Simulation summary

At the r2SCAN level, Ca3SiO5 (space group P63mc) shows a B$_0$ of 105 GPa. At the r2SCAN level, half-Heusler HfPtSn shows a B$_0$ of 153 GPa. According to r2SCAN, Y$_5$Ru$_2$In (space group I4/mcm, no. 140) has a B$_0$ of 60 GPa. According to r2SCAN, ScRh$_3$Ge$_2$ (space group P6$_3$/mmc, no. 194) has a B$_0$ of 178 GPa. At the PET-MAD-S 1.6 (machine-learned potential) level, Ba$_2$Ag$_2$BiSb (space group P-3m1, no. 164) (2/2 SL) shows a B$_0$ of 38 GPa. At the r2SCAN level, Sc$_4$SiN$_3$ (space group P6$_3$/mmc, no. 194) shows a B$_0$ of 165 GPa. At the r2SCAN level, Hf$_3$CO (space group R3m, no. 160) shows a B$_0$ of 194 GPa. According to WC, MgHf$_3$N (space group Pm-3m, no. 221) has a B$_0$ of 148 GPa. According to r2SCAN, BaMgPt$_2$In (space group I-4m2, no. 119) has a B$_0$ of 78 GPa. According to r2SCAN, Pd$_5$Al$_2$ (space group Cccm, no. 66) has a B$_0$ of 169 GPa. According to r2SCAN, Sr$_2$Ga$_2$O$_5$ (space group Pbca, no. 61) has a B$_0$ of 80 GPa. At the r2SCAN level, ScTiCoRu (space group P4mm, no. 99) shows a B$_0$ of 154 GPa. At the r2SCAN level, Pt$_{11}$In$_5$ (space group P2/m, no. 10) shows a B$_0$ of 201 GPa. Experimentally, MnNiGa (P63/mmc) has a bulk modulus of 93.7 GPa (hexagonal, low-pressure, 300 K, synchrotron powder XRD in diamond anvil cell). According to r2SCAN, hexagonal MnNiGa (space group P63/mmc) has a B$_0$ of 139 GPa. At the r2SCAN level, HoMn6Sn6 (space group P6/mmm) shows a B$_0$ of 65 GPa. According to r2SCAN, La$_2$Ag$_3$Au$_2$ (space group C2/m, no. 12) has a B$_0$ of 78 GPa. In the lab, CaSi2O5 (C2/c) shows a bulk modulus of 178.2 GPa (single crystal, single-crystal X-ray diffraction to 5.9 GPa). According to PBE+D3, titanite-type CaSi$_2$O$_5$ (space group C2/c, no. 15) has a B$_0$ of 168 GPa. At the r2SCAN level, MoCrB (space group Pnma) shows a B$_0$ of 312 GPa. According to r2SCAN, Sr$_3$GeO$_5$ (space group P4/ncc, no. 130) has a B$_0$ of 54 GPa. According to PET-OMat-S (machine-learned potential), SrPdZn (space group Pnma, no. 62) has a B$_0$ of 51 GPa. At the r2SCAN level, MgTaPt$_2$ (space group P4/mmm, no. 123) shows a B$_0$ of 181 GPa. According to r2SCAN, Ti$_4$RhIr (space group C2/m, no. 12) has a B$_0$ of 183 GPa. At the PET-MAD-S 1.6 (machine-learned potential) level, SrPb2SnTe3S (space group Pm) shows a B$_0$ of 33 GPa. At the r2SCAN level, Ti$_2$RhGe$_2$ (space group P4/mbm, no. 127) shows a B$_0$ of 164 GPa.